| formula | symmetry | case | functional | remark | result | measured |
|---|---|---|---|---|---|---|
| CsNbS<sub>2</sub> | P-6m2, hexagonal | - | DFT (PBEsol) | - | compression modulus 76 GPa | - |
| YPb<sub>3</sub> deposited on AlGaSb<sub>2</sub>(001) | - | - | r2SCAN meta-GGA | - | interface energy per unit area -0.05 J/m² | - |
| C<sub>14</sub>H<sub>13</sub>Ag<sub>2</sub>NO<sub>5</sub>P<sub>2</sub> | P-1, triclinic | - | r2SCAN+rVV10 | - | elastic constant C<sub>11</sub> 21.1 GPa; elastic constant C<sub>12</sub> 6.3 GPa; elastic constant C<sub>13</sub> 12.8 GPa; elastic constant C<sub>22</sub> 26.8 GPa; elastic constant C<sub>23</sub> 12.0 GPa; elastic constant C<sub>33</sub> 21.8 GPa | - |
| Cs<sub>2</sub>AgScF<sub>6</sub> | Fm-3m, cubic | - | r2SCAN meta-GGA | - | bandgap (r2SCAN, SOC not included) 4.26 eV | - |
| Zr<sub>2</sub>MnAu | P4/mmm, tetragonal | - | r2SCAN + spin-orbit coupling | - | orbital contribution to the Au magnetic moment with spins oriented along the c axis 0.003 μB; zirconium orbital moment m<sub>orb</sub> for S ∥ a -0.008 μB | - |
| ScIrAl | P-62m, hexagonal | - | r2SCAN meta-GGA | - | unscreened free-electron (Drude) plasma energy 3.58 eV; minimum unscreened plasma energy over polarizations 2.72 eV; lowest plasmon excitation energy 16.05 eV; solar absorptance of an opaque sample 41 %; visible light transmission (VLT) through a 10 nm film 24 %; energy width ΔE of the hyperbolic window 0.00 eV | - |
| BaAg2Bi2O6 | C2/m | - | r2SCAN meta-GGA | - | reflectivity (450 nm) 12 %; reflectivity (550 nm) 13 %; reflectivity (633 nm) 12 %; reflectivity (650 nm) 13 % | - |
| C<sub>2</sub>H<sub>9</sub>BKN | P2<sub>1</sub>/c, monoclinic | sulfur-on-nitrogen substitution | HSE06 hybrid DFT | - | (1+/0) level relative to the valence band maximum 2.82 eV; (1+/0) level's depth below the conduction band minimum 2.20 eV; (0/1-) level relative to the valence band maximum 3.05 eV; (0/1-) level's depth below the conduction band minimum 1.97 eV | - |
| Ti6AuZn | Pm-3 | - | r2SCAN meta-GGA | - | net magnetic moment μ 0.00 μB/atom | - |
| Ruddlesden-Popper Sr<sub>3</sub>Fe<sub>2</sub>O<sub>7</sub> | - | - | r2SCAN meta-GGA | the magnetic order is undecided | largest atomic magnetic moment 3.16 μB; saturation magnetization 0.00 T; abs(P(E<sub>F</sub>)) 0.00 %; FM stabilisation energy against the most favourable competing order -1 meV per magnetic atom | ordered moment = 3.58 μB (for Fe, give or take 0.11, the in-plane moment of an elliptical helix, smaller along c, at 10 K, by neutron diffraction, on a single crystal) |
| cubic perovskite BaZrO<sub>3</sub> | - | - | r2SCAN meta-GGA | - | electron polaron coupling constant α 2.28; stabilisation energy of the electron polaron 163 meV; polaron effective mass m*<sub>p</sub> (electron) 0.91 m_0; Frohlich coupling strength for holes 4.01; binding energy of the hole polaron 295 meV; h⁺ polaron eff. mass 5.4 m_0 | - |
| NaOsO<sub>3</sub> | Pnma, orthorhombic | - | PBE+D3 | - | C33 256 GPa; C44 67.2 GPa; C66 72.6 GPa | - |
| C<sub>12</sub>H<sub>24</sub>CaCl<sub>2</sub>N<sub>6</sub>O<sub>7</sub> | C2, monoclinic | - | r2SCAN+rVV10 | - | compression modulus 18 GPa | - |
| C<sub>9</sub>H<sub>13</sub>CuIN<sub>9</sub>S<sub>3</sub> | P-1, triclinic | - | r2SCAN+rVV10 | - | compression modulus 12 GPa | - |
| BiSbS<sub>3</sub>(201) surface | Pnma, orthorhombic | terminated by S over Bi | r2SCAN+rVV10 | - | Δz of surface S (positive away from the slab center) -0.03 angstrom | - |
| V2CN | P-6m2 | - | RPA@r2SCAN | - | formation energy -0.65 eV atom⁻¹ | - |
| R3c BiAlO3(11-20) on Pm-3m Na3OCl(110), fit 2 | - | - | r2SCAN+rVV10 with HSE06 band edges | - | band offset VBM(film) − VBM(substrate) -0.694 eV; band offset CBM(film) − CBM(substrate) -0.675 eV | - |
| NaGa<sub>4</sub>PbSb<sub>3</sub> | P-43m, cubic | - | r2SCAN+rVV10 | - | volumetric mass density 5.81 g/cc; energy relative to the most stable decomposition products 111 meV/atom; atomization energy per atom 2.87 eV atom⁻¹; N(E<sub>F</sub>) 0.01 per eV per atom | - |
| KAgCrO4 | P21/m | - | r2SCAN meta-GGA | - | electron effective mass m<sub>n</sub>* (density of states) 4.6 m_0; 300 K effective density of conduction-band states N<sub>C</sub> 2.4e+20 per cm³; CB1–CB2 separation 0.11 eV; m<sub>h</sub>* 6.7 m_0; effective hole mass for density of states calculations 11 m_0; valence-band effective DOS at 300 K 9.3e+20 per cm³ | - |
| hafnon (HfSiO<sub>4</sub>) | - | defect pair of silicon on the hafnium site and an aluminum-on-silicon substitution | HSE06 hybrid DFT | Al_Si–Si_Hf(+1) can rearrange into a lower defect; Al_Si–Si_Hf can rearrange into a lower defect; the host may rearrange around Al_Si–Si_Hf(+1) | (1+/0) level relative to the valence band maximum 0.52 eV; (1+/0) level's depth below the conduction band minimum 6.72 eV | - |
| MnAl<sub>6</sub> | Cmcm, orthorhombic | dilute Cu impurity | r2SCAN meta-GGA | it replaces Al; with a chemical potential of 0.0 eV for the replaced atom | enthalpy of dissolution of the solute from its elemental form -0.14 eV | - |
| NiB | Cmcm, orthorhombic | +6.75% shear strain between [100] and [010] | rSCAN | - | calculated bandgap energy 0.00 eV | unstrained NiB (Cmcm): band gap = 0 eV (metallic, no gap) |
| MoPd<sub>5</sub>Au<sub>2</sub> | I4/mmm, tetragonal | - | r2SCAN + spin-orbit coupling | - | magneto-crystalline anisotropy energy density K<sub>MCA</sub> 0.069 MJ/m³; MCA energy 0.054 meV per magnetic atom | - |
| Hf<sub>3</sub>Sn<sub>2</sub>S<sub>8</sub> | C2/m, monoclinic | - | r2SCAN meta-GGA | - | effective hole mass for density of states calculations 0.89 m_0; valence-band effective DOS at 300 K 2.1e+19 per cm³; energy separation between the two highest valence bands 0.90 eV | - |